Compound & Symmetry & Case & Functional & Remark & Result & experiment \\
\hline
Zn4MgSe4Te(010) & Imm2 & 8.2 Å thick film & DFT (PBEsol) & - & CBM depth below vacuum 3.77 eV & - \\
cubic cesium tellurium bromide (111) covered by α-Al(111) & - & - & r2SCAN+rVV10 & - & shortest interatomic distance across the interface 2.52 Å; interface dipole -0.61 eV & - \\
HfZrSiO6 & I4mm & on the lattice of HfZrTiO6 & DFT (r2SCAN) & doubtful & hole conductivity effective mass (directional harmonic mean) 1.053 m₀ & - \\
TlIrZrMg & F-43m & - & PBEsol on HSE06 bands + spin-orbit coupling & - & isotropic average of the electron mobility at T = 300 K 40.92 cm²/Vs; μh (300 K, directional average) 137.8 cm²/Vs & - \\
Zn3CdSe4 & Amm2 & F_Se defect, 2b position, fractional coordinates 0.5, 0, 0.86 & r2SCAN+rVV10 with HSE06 band edges & - & (+/−) CTL above the VBM 1.59 eV; (+/−) CTL below the CBM 0.44 eV & - \\
anatase TiO2 & I41/amd & Mg on Ti's site next to Y on Ti's site & hybrid DFT (HSE06) & the host may rearrange around Mg_Ti–Y_Ti(+1); a lower state of Mg_Ti–Y_Ti(+1) may be missing; the host may rearrange around Mg_Ti(+2); the host may rearrange around Y_Ti(+1) & binding energy of the complex (Fermi level at the host's own trapped hole's level, positive means attraction) 0.58 eV & - \\
hexagonal YCuO2(10-10) with a cubic lithium bromide (100) overlayer & - & - & r2SCAN+rVV10 with HSE06 band edges & - & valence band offset Ev(LiBr) − Ev(YCuO2) -1.40 eV; conduction band offset Ec(LiBr) − Ec(YCuO2) 0.80 eV & - \\
face-centered cubic rhodium & - & - & TM & - & mean atomic volume 13.7 A^3/atom & volume 13.75 Å³/atom (diffraction) \\
wurtzite beryllium oxide & P63mc & -1% equibiaxial strain in (10-10) & DFT (PBEsol) & - & lowest optical phonon frequency at Γ (imaginary shown as negative) 323.2 cm^-1; direction-averaged lattice contribution to the thermal conductivity at 300 K 389.9 W m⁻¹ K⁻¹; lattice thermal conductivity perpendicular to the c axis at 300 K 386.8 W m⁻¹ K⁻¹; κph ∥ c at 300 K 395.9 W m⁻¹ K⁻¹; orientation-averaged phonon thermal conductivity at 300 K for isotopically pure material 397.9 W m⁻¹ K⁻¹ & unstrained BeO (bromellite, P63mc): thermal conductivity 370 W/(m K) (in the basal plane); unstrained BeO (wurtzite, P63mc): thermal conductivity 250 W/(m K) (ceramic), thermal conductivity 260 W/(m K) \\
Mg2(SeO3)F2 & Pnma & N on O's site, site 4c at 0.16 0.25 0.1 & hybrid DFT (HSE06) & - & (+/0) CTL above the VBM 0.33 eV; (+/0) CTL below the CBM 6.48 eV; (0/−) CTL above the VBM 3.04 eV; (0/−) CTL below the CBM 3.77 eV & - \\
Ga2AuHf2 & P4/mbm & - & DFT (r2SCAN) & - & magnitude of CQ(Ga) 25.3 MHz; frequency of the uppermost Ga NQR line 12.7 MHz & - \\
cubic cadmium selenide (100) covered by cubic niobium nitride (100) & - & - & r2SCAN+rVV10 & - & shortest interatomic distance across the interface 2.66 Å; interface dipole -0.94 eV & - \\
Zn8Cu16LaGe7S31Br & Cm & - & B3LYP & - & computed Eg 1.64 eV & - \\
WTiZrTe6 & P-31c & - & rev-vdW-DF2 & - & computed Eg 0.00 eV & - \\
Ta7Cr & I4/mmm & - & MACE-MPA-0 (machine-learned potential) & - & c44 36.94 GPa; Poisson's ratio (Voigt–Reuss–Hill average) 0.399; longitudinal acoustic velocity (polycrystalline average) 4.163 km/s; transverse wave speed cT in a polycrystalline solid 1.706 km/s; Debye temperature (elastic) 222.2 K & - \\
Al5As2PSe3 & Pmm2 & at T = 600 K & DFT (r2SCAN) & - & percentage ratio of third-order to harmonic forces under classical thermal sampling 23; 100 × τ_4ph⁻¹/τ_total⁻¹ for heat-carrying modes 22; Wigner coherence term as a percentage of total κL 2 & - \\
SrMg2Au & Cmcm & - & DFT (r2SCAN) & - & percent change in lattice parameter a per 1% change in volume 0.23; percentage b-axis strain at 1% volumetric strain 0.52; axial strain εc (%) at a volume strain of 1% 0.26 & - \\
Zn4AuIr2 & Cmmm & - & DFT (r2SCAN) & - & Ir 5d contribution to N(EF) in states per eV per Ir atom 0.47; Au 5d contribution to N(EF) in states per eV per Au atom 0.048; Zn 3d contribution to N(EF) in states per eV per Zn atom 0.013 & - \\
AlGaP (Al fraction 0.0625)–aluminum phosphide heterointerface grown on GaP(001) & - & - & HSE06 + spin-orbit coupling & - & conduction band offset Ec(AlP) − Ec(Al0.0625Ga0.9375P) -0.582 eV; valence band offset Ev(Al0.0625Ga0.9375P) − Ev(AlP) 0.561 eV; computed Eg(Al0.0625Ga0.9375P) 2.225 eV; computed Eg(AlP) 2.204 eV & - \\
AlGa3N4 & Pm & Cu_i defect & the study of a defect (r2SCAN, against HSE06's band edges) & - & E_f(defect) at EF = (EV + EC)/2 for the most favorable chemical potentials 4.13 eV; mid-gap formation enthalpy ΔHf of the Cu interstitial (Δμ_Cu = 0 relative to the element) 4.08 eV & - \\
CuKF5 & Immm & - & DFT (r2SCAN) & - & magnitude of CQ(Cu) 22.9 MHz; frequency of the uppermost Cu NQR line 11.5 MHz & - \\
Au2AgIrBa8 & P2/m & - & DFT (r2SCAN) & - & resistivity–mean free path product along the worst axis 53.7 ×10⁻¹⁶ Ω m² & - \\
Ni4TmP2 & P42/mnm & - & DFT (r2SCAN) & - & ρ(300 K) 47.0 micro-ohm cm & - \\
α-quartz silica & P3221 & Hf_Si–N_O pair & DFT (r2SCAN) & - & binding energy of the complex ((Hf_Si-N_O)• formed from Hf_Si× + N_O•, positive means attraction) 0.11 eV; binding energy of the complex ((Hf_Si-N_O)× formed from Hf_Si× + N_O×, positive means attraction) -0.24 eV; binding energy of the complex ((Hf_Si-N_O)′ formed from Hf_Si× + N_O′, positive means attraction) -0.19 eV & - \\